DFT results

CoInSn (space group P4/mbm), 1 + 1 superlattice by DFT (PBEsol) → bulk modulus 96 GPa
TlAsO2 (space group Pbcm) by r2SCAN meta-GGA → bulk modulus 19 GPa
ordered Hf0.5Ti0.5O2 (space group Cmmm), on the lattice of HfGeO4 by BEEF-vdW → bulk modulus 247 GPa [measured: Hf0.5Ti0.5O2 (columbite-type (alpha-PbO2), disordered cations, Pbcn): bulk modulus 147 GPa (ceramic, 300 K, high-pressure x-ray diffraction)]
CuGaTeS (space group Cc) by r²SCAN+rVV10 → bulk modulus 71 GPa
NbPdCu (space group P-6m2) by r2SCAN meta-GGA → bulk modulus 195 GPa
GdCuW2O8 (space group P-1) by r2SCAN meta-GGA → bulk modulus 119 GPa
LaCo2Al9 (space group P6/mmm) by r2SCAN meta-GGA → bulk modulus 100 GPa
KNp(SO4)2 (space group P-1) by r2SCAN meta-GGA → bulk modulus 53 GPa
Ta3Se4 (space group P63/m) by r2SCAN meta-GGA → bulk modulus 84 GPa
magnesium cobalt sulfide (MgCo2S4) (space group Fd-3m) by r2SCAN meta-GGA → bulk modulus 107 GPa
Ba2RuZnN (space group P4/mmm) by r²SCAN+rVV10 → bulk modulus 62 GPa
Y3Zn (space group Immm) by r2SCAN meta-GGA → bulk modulus 48 GPa